[DFT (PBE)] hexagonal NiTe (space group P6_3/mmc), on the lattice of PdTe: density of states within about 0.2 eV of the Fermi level = 0.790 states/eV per atom, mean Fermi velocity = 3.990 10⁵ m/s, largest spin moment on one atom = 0.000 μB
[optB86b-vdW] SnGeF4 (space group P21): computed band gap = 3.76 eV
[r2SCAN meta-GGA] hexagonal AcAgO2 (space group P6_3/mmc): density = 7.18 g/cm³, energy above competing phases = 47 meV/atom, cohesive energy = 5.34 eV/atom
[r2SCAN meta-GGA] UNBr (space group P4/nmm) (remark: the magnetic order is undecided): largest atomic moment = 1.62 μB, magnetisation = 0.35 T, size of the spin polarisation at Fermi level = 100 %, lead of parallel spins over the best other order = 0.0 meV per magnetic atom
[r2SCAN meta-GGA] cubic CaCdSn (space group F-43m): density = 5.10 g/cm³, cohesive energy = 2.64 eV/atom
[r2SCAN meta-GGA] trigonal Li2ZrF6: bulk modulus = 66 GPa
[DFT (PBEsol)] γ-VH2 (space group Fm-3m): density of states within about 0.2 eV of the Fermi level = 0.453 states/eV per atom, mean Fermi velocity = 3.555 10⁵ m/s
[PBE0] tetragonal KBrF4 (space group I4/mcm): magnetic moment = 0.00 μB per atom
[r²SCAN+U] RbCrHfF7 (space group Cmcm): computed least direct gap = 2.03 eV
[DFT (PBEsol)] tetragonal KCdSb (space group P4/nmm): formation energy = -0.39 eV per atom
[DFT (PBEsol)] delafossite CuInO2 (space group R-3m) (remark: without LO-TO splitting): highest zone-center phonon = 658 cm⁻¹; vs measured: highest zone-centre phonon = 678 cm⁻¹ (3-layer polytype, powder, Raman)
[EAM (force field)] orthorhombic W5Mo2 (space group Fmmm): lowest optical phonon at the zone centre (negative if imaginary) = 59.12 cm⁻¹
[r2SCAN meta-GGA] rhombohedral LaCd2SbO6 (space group R3): electron effective mass = 0.34 electron masses
[DFT (PBE)] monoclinic Y2Ta3Si2B2 (space group P2_1/c): density = 9.09 g/cm³, energy above competing phases = 241 meV/atom, cohesive energy = 6.58 eV/atom, states at Fermi level = 0.49 per eV per atom
[DFT (PBEsol)] sphalerite (ZnS), -0.8% biaxial strain in the (001) plane: volume = 19.0 Å³ per atom; vs measured: unstrained ZnS (F-43m): volume = 19.84 Å³/atom (diffraction)
[r²SCAN+rVV10] monoclinic CsCrBr3 (space group C2/c): holes' distance to the next band at their edge = 1.14 eV, electrons' least distance to the next band, among the states near their edge = 1.80 eV, holes' least distance to the next band, among the states near their edge = 0.95 eV